Calculated properties

formula & symmetry & observed & method & electronic band gap at the r2SCAN+SOC level [eV] \\
\hline
RhPSe & Pca2$_1$ & - & r²SCAN + SOC & 1.21 \\
Li$_3$Tl$_3$HgBr$_8$ & R$\bar{3}$m & - & r²SCAN + SOC & 1.89 \\
C$_{10}$H$_{10}$N$_8$ & P2$_1$/c & - & r²SCAN + SOC & 1.47 \\
Sr$_2$CaTeO$_6$ & Fm$\bar{3}$m & Sr2CaTeO6 (monoclinic double perovskite, P21/c): band gap = 3.75 eV (ceramic, UV-vis diffuse reflectance) & r²SCAN + SOC & 4.32 \\
ThZnAsN & R$\bar{3}$m & - & r²SCAN + SOC & 0.88 \\
Ag$_3$SbCl$_8$ & C222 & - & r²SCAN + SOC & 0.51 \\
CsTlTiO3 & Cmcm & - & r²SCAN + SOC & 3.14 \\
Si & Imma & Si (phase not stated): band gap = 1.1 eV (indirect, bulk) & r²SCAN + SOC & 1.06 \\
KNbS$_3$ & P2$_1$/m & - & r²SCAN + SOC & 0.70 \\
BaMgH3F & Cmcm & - & r²SCAN + SOC & 2.23 \\
AcSBr & P2$_1$/c & - & r²SCAN + SOC & 3.64 \\
Rb3AuHCl & P21/m & - & r²SCAN + SOC & 2.52 \\
K6NiSi2O8 & P-1 & - & r²SCAN + SOC & 1.91 \\
Rb$_2$KAlH$_6$ & Fm$\bar{3}$m & - & r²SCAN + SOC & 3.50 \\
ordered Cd$_{0.5}$Zn$_{0.5}$O & Pc & - & r²SCAN + SOC & 0.47 \\
Mg$_2$(Se$_2$O$_5$)(SeO$_3$) & P$\bar{1}$ & - & r²SCAN + SOC & 4.23 \\